DFT results

formula; symmetry; functional; remark; formation energy [eV per atom]; measured
Bi1 Ir1 Sb1 Zr6; #174; DFT-PBEsol; -; -0.64; -
C7H11CuI2N2; C2/m; r2SCAN+rVV10; -; -0.18; -
La1 Pd1 Zn6; #123; DFT (r2SCAN); -; -0.33; -
La2CuMnO6; C2/m; r2SCAN+U; -; -2.71; -
Cl3 Ga1 In2; #2; r2SCAN+rVV10; -; -0.93; -
K2CdNpS4; P2/m; r2SCAN+rVV10; -; -1.50; -
Zr4NS; I41md; DFT (LDA); doubtful: it includes the strain energy of another functional's geometry; -1.35; -
Ni2 O9 V4; #2; r2SCAN+U; -; -2.15; -
Ag1 Br4 Li3; #121; r2SCAN+SOC; -; -1.50; -
Ga6 Pt7 Sc4; #229; DFT (r2SCAN); -; -1.09; -
L12 TiPd3; Pm-3m; DFT (r2SCAN); -; -0.65; TiPd3 (P63/mmc): formation enthalpy -0.6737 eV/atom (powder, direct synthesis calorimetry)
Cu1 La3 O6; #10; r2SCAN+U; -; -3.03; -
Ag2 Br6 Te1; #14; r2SCAN+rVV10; -; -0.40; -
La1 P4 Y3; #221; vdW-DF-C09; doubtful: it includes the strain energy of another functional's geometry; -1.66; -
Au2CdSnS3Se; Cm; DFT-PBEsol; -; -0.22; -
S1 Sn4 Te3; #12; DFT (LDA); doubtful: it includes the strain energy of another functional's geometry; -0.27; -
Ba2ScIrO6; Fm-3m; DFT (r2SCAN); -; -2.65; -
Cl6 K1 La1 Sr1; #163; r2SCAN+rVV10; -; -2.68; -
Co4 Nb2 O9; #165; RPBE; -; -1.44; -
sphene (calcium titanosilicate); #15; DFT (r2SCAN); -; -3.32; CaTiSiO5 (sphene): formation enthalpy -3.3727 eV/atom (298 K)
Co2 Ga3 Sc1; #63; DFT (r2SCAN); -; -0.35; -
rubidium ferrate(VI) (Rb2FeO4); #62; DFT (r2SCAN); -; -1.56; -
Au1 Cs1 Se1 Te1 Zn1; #12; PET-MAD-S 1.6 (machine-learned potential); -; -0.80; -
Ba3 Ge2 In3 O14 Sb1; #150; DFT-PBEsol; -; -2.07; -
Cu2 Ta3; #139; SevenNet-0 (machine-learned potential); -; 0.03; -
Fe3 Ir3 Nb1 Ni3 V2; #2; DFT-PBEsol; doubtful; -0.32; -
Al2 Sb1 Y6; #71; DFT (r2SCAN); -; -0.48; -
Fe1 Mg1 O14 P4 V1; #1; r2SCAN+U; -; -2.48; -
Al2 Co1 Ni2 Ti1; #65; optPBE-vdW; doubtful: it includes the strain energy of another functional's geometry; -0.57; -
Sr2Pt3AgSi4; P-4m2; DFT (r2SCAN); -; -0.80; -
Mo2 Se2 Te4 W1; #156; r2SCAN+rVV10; -; -0.34; -
Cd1 Cr4 Fe1 S8; #216; DFT (r2SCAN); -; -0.97; -